## CaNiGa3 intermetallic [Cmcm, orthorhombic]
r²SCAN results
width of hyperbolic range: 0.00 eV
mean interband ε2 from 800 to 2500 nm: 40

## LaEuZr2O7 [Imma]
r²SCAN results
nearest neighbours (Zr–O): 2.09 Å
nearest neighbours (Eu–O): 2.27 Å
nearest neighbours (La–O): 2.37 Å

## lanthanum protactinium nitride (La2PaN4) [Pbam, orthorhombic]
r²SCAN results
volume: 17 Å³ per atom

## manganese cobalt germanide (MnCo5Ge3) [P63/mcm, hexagonal]
r²SCAN results
formation energy: 0.0 eV per atom

## HgAg2GeTe2S2 [C2, monoclinic]
r2SCAN + SOC results
remark: The undoped crystal's own electrons and holes change the coefficient by 10 μV/K or more up to 10¹⁹ per cm³ at 600 K and up to 10²⁰ at 900 K, and the second set's often at heavier doping and lower temperature too. Those values, of which some even have their sign reversed, hang on the gap, and on giving electrons and holes the same relaxation time. r2SCAN usually makes a gap too narrow. HSE06 gives these bands a gap of 0.75 eV
undoped carriers of each sign (300 K): 6.9e+15 per cm³
undoped carriers of each sign (600 K): 6.4e+17 per cm³
undoped carriers of each sign (900 K): 4.5e+18 per cm³

## FeAlF5 [Immm], gap: HSE06, wavelength: 589, thickness: 500
r2SCAN+U with independent particles and HSE06's gap results
absorption coefficient at 589 nm: 0.00 per μm
limiting solar efficiency of a film 500 nm thick: 0.0 %
electronic permittivity by independent particles: 2.06
Abbe number: 90.6

## VMoS2Se2 [P-6m2, hexagonal]
rVV10 results
magnetic moment: 0.1 μB per atom

## Pd3Cu2In intermetallic [P-6m2, hexagonal]
PET-OMat-S (machine-learned potential) results
remark: without LO-TO splitting
highest zone-center phonon: 222 cm⁻¹

## Ca3ScAl8 intermetallic [P3m1, trigonal]
r²SCAN results
nearest neighbours (Al–Al): 2.72 Å
nearest neighbours (Sc–Al): 3.20 Å
nearest neighbours (Ca–Al): 3.22 Å

## Ti4InAsN2 [P-6m2]
r²SCAN results
absorption of a small sphere in water (400 to 700 nm): 14 μm²/μm³
absorption of a small sphere in water (700 to 1350 nm): 5.1 μm²/μm³

## MoTiSi6C8 [R3m, rhombohedral], under 15 GPa
r²SCAN results
change in volume: -5.972 %

## KBa2P5O15 [Pc]
r²SCAN results
electrons per atom (filled shells, K 3p): 6.0
band centre from the valence band top (filled shells, K 3p): -10.77 eV
electrons per atom (filled shells, Ba 5p): 5.9
band centre from the valence band top (filled shells, Ba 5p): -9.74 eV
electrons per atom (filled shells, P 3p): 1.2
band centre from the valence band top (filled shells, P 3p): -5.49 eV

## gold vanadium iodide (AuVI6) [C2/m, monoclinic]
r2SCAN+U+rVV10 results
electrons per atom (filled shells, Au 5d): 9.4
band centre from the Fermi level (filled shells, Au 5d): -4.68 eV
electrons per atom (filled shells, V 3d): 3.6
band centre from the Fermi level (filled shells, V 3d): -2.12 eV
electrons per atom (filled shells, I 5p): 5.2
band centre from the Fermi level (filled shells, I 5p): -2.40 eV

## Bi (bismuth) [Cmce, orthorhombic]
r2SCAN+rVV10 results
density: 9.81 g/cm³
cohesive energy: 2.50 eV/atom
states at Fermi level: 0.16 per eV per atom
experimental value: Bi (R-3m): cohesive energy 2.18 eV per atom (0 K); Bi (rhombohedral, R-3m): density 9.8 g/cm³ (298 K)

## Cd4BeS5 [I-4], holes
r2SCAN + SOC results
highest power factor over relaxation time (300 K): 17 ×10¹⁰ W/(m K² s)
highest power factor over relaxation time (600 K): 42 ×10¹⁰ W/(m K² s)
highest power factor over relaxation time (900 K): 59 ×10¹⁰ W/(m K² s)

## irarsite (IrAsS) [P213, cubic]
HSE06 results
complexity factor of the holes in HSE06: 7.0
hole mass in HSE06, in the lightest direction: 0.48 mₑ
hole mass in HSE06, in the heaviest direction: 0.48 mₑ
least vertical distance from the holes' band to the next, near its edge, in HSE06: 0.06 eV
assured complexity factor of the holes in HSE06: 7.0
assured density-of-states mass of the holes in HSE06: 1.77 mₑ

## T′-phase lanthanum cuprate
r2SCAN+U results
bulk modulus: 138 GPa
experimental value: La2CuO4 (Cmce): bulk modulus 122 GPa (ceramic, corrected to zero porosity)

## barium zinc tungsten oxide (Ba3ZnW2O9) [C2, monoclinic]
HSE06 results
calculated band gap: 0.9 eV

## SnCdLiNaS4 [Pc, monoclinic]
HSE06 with spin-orbit coupling results
excess of the least direct gap over the band gap by HSE06 with spin-orbit coupling: 0.00 eV
narrowing of HSE06's band gap by spin-orbit coupling: 0.02 eV

## Ca2ReO4 [I4/mmm]
r2SCAN+rVV10 results
density of states within about 0.2 eV of the Fermi level: 0.262 states/eV per atom

## smirnite (Bi2O5Te)
r2SCAN+rVV10 results
mean phonon frequency (Bi): 105 cm-1
mean phonon frequency (Te): 181 cm-1
mean phonon frequency (O): 371 cm-1

## magnesium vanadium oxide (MgV2O4) [P1, triclinic]
r2SCAN+U results
volume: 11 Å³ per atom
experimental value: MgV2O4 (Fd-3m): volume 10.66 Å³/atom (diffraction)

## YPd2Al4 intermetallic [Pnma, orthorhombic]
r²SCAN results
electrons per atom (filled shells, Y 4d): 2.3
band centre from the Fermi level (filled shells, Y 4d): -2.40 eV
electrons per atom (filled shells, Pd 4d): 9.3
band centre from the Fermi level (filled shells, Pd 4d): -4.12 eV
electrons per atom (filled shells, Al 3p): 2.1
band centre from the Fermi level (filled shells, Al 3p): -3.28 eV

## orthorhombic lithium hexafluoroferrate
r2SCAN+U results
rms displacement at 298 K (Li, a): 0.125 Å
rms displacement at 298 K (Li, b): 0.133 Å
rms displacement at 298 K (Li, c): 0.124 Å
rms displacement at 298 K (Fe, a): 0.093 Å
rms displacement at 298 K (Fe, b): 0.080 Å
rms displacement at 298 K (Fe, c): 0.077 Å

## AlGa5As4Sb2 [Pmm2, orthorhombic], keeping the Ga5AlP4Sb2 lattice
HSE06 results
lowest optical phonon at the zone centre (negative if imaginary): 48.57 cm⁻¹

## Ga5Al intermetallic [I4/mcm, tetragonal]
r²SCAN results
states at the Fermi level per eV per atom of its element (Ga 4s): 0.11
states at the Fermi level per eV per atom of its element (Ga 4p): 0.27
states at the Fermi level per eV per atom of its element (Al 3p): 0.18

## La8CoPdPt2 [P2/m]
r²SCAN results
states at the Fermi level: 0.72 per eV per atom

## La2CdP4 [P21]
r²SCAN results
volume: 24 Å³ per atom

## silver manganese vanadium sulfide (Ag3Mn3VS8) [R-3m, rhombohedral]
r²SCAN results
energy above hull: 33 meV/atom
cohesive energy: 3.79 eV/atom
density: 4.84 g/cm³

## Rb2HCl [R-3m, rhombohedral]
r2SCAN+rVV10 results
electron density of states mass: 0.51 m_e
effective density of conduction states at 300 K: 9.1e+18 per cm³
distance to the next conduction band: 1.74 eV
hole mass: 7.5 m_e
hole density of states mass: 17 m_e
effective density of valence states at 300 K: 1.7e+21 per cm³

## Li9Al4Sn5 [P-3m1]
r²SCAN results
resistivity times mean free path along worst axis: 31.5 ×10⁻¹⁶ Ω m²

## lanthanum iron germanide (La4FeGe) [P-1, triclinic]
r²SCAN results
density: 6.34 g/cm³